Computed values

Mg on Ti's site next to Sc on Ti's site in tetragonal SrTiO3 (space group I4/mcm) was studied in r²SCAN (remark: sensitive to the host's soft mode; the perfect host can distort, which the reference lacks; Mg_Ti–Sc_Ti(0) has rearranged away from the named sites; the host may rearrange around Mg_Ti–Sc_Ti(0); Mg_Ti–Sc_Ti(-1) has rearranged away from the named sites; the host may rearrange around Mg_Ti–Sc_Ti(-1)), where its (0/1-) acceptor level above the valence band equals -0.09 eV. Within r2SCAN+rVV10 with HSE06 band edges, the cubic tantalum carbide (100)/hexagonal SrP (10-10) interface (remark: this method failed a lab check: a barrier's change between two metals on one substrate) is found to have an electron barrier height of 0.33 eV and a hole barrier height of 0.81 eV. Within r²SCAN, pyrite-type RuS2 (space group Pa-3) (at a temperature of 300 K) is found to have a median mean free path of heat carriers of 100 nm, a median group velocity v_g of the heat carriers of 4.1 km/s and a κ-weighted median phonon relaxation time of 23 ps. Within r2SCAN+rVV10+SOC, rhombohedral BaMgAu2 (space group R-3m) is found to have an average DOS within approximately ±0.2 eV of the Fermi level of 0.489 states/eV per atom and a mean magnitude of the group velocity on the Fermi surface of 5.673 10⁵ m/s. orthorhombic BaNd2Ti3O10 (space group Cmcm) was studied in HSE06 (remark: 4f levels left out), where its calculated smallest direct band-gap energy E_g,dir equals 3.66 eV. Ge_O in rock-salt BaO (space group Fm-3m) (on 1 of 27 sublattice sites) was studied in SevenNet-l3i5 (machine-learned potential), where its ΔE_sub equals 6.9 eV. La2CoGe (space group P21/m) was studied in r²SCAN, where its electric field gradient V_zz at Co equals 4.53 ×10²¹ V/m², its quadrupole asymmetry parameter for cobalt equals 0.43, its magnitude of e²qQ/h at the Co site equals 46.0 MHz, its maximum cobalt nuclear quadrupole resonance (NQR) frequency equals 9.67 MHz, its electric field gradient V_zz at Ge equals -0.64 ×10²¹ V/m² and its quadrupole asymmetry parameter for germanium equals 0.39. Within LDA, calciotantite (CaTa4O11) is found to have a lattice parameter a of 6.150 angstrom and a c of 12.226 angstrom. In the lab, it shows a = 6.217, c = 12.271 Å (diffraction). Within r2SCAN+U, Cs7Co7O16 (space group P-43m) is found to have a formation energy of -1.2 eV atom⁻¹. Within r²SCAN, tetragonal Sc2Cu3Au (space group P4mm) is found to have an incompressibility of 117 GPa. Within r2SCAN+rVV10, monoclinic ScGaTe2Se (space group P21/c) is found to have a magnetization M of 0.0 Bohr magnetons per atom. Within r2SCAN+rVV10, KGeP (space group R3m) is found to have a mean atomic volume of 25 A^3/atom.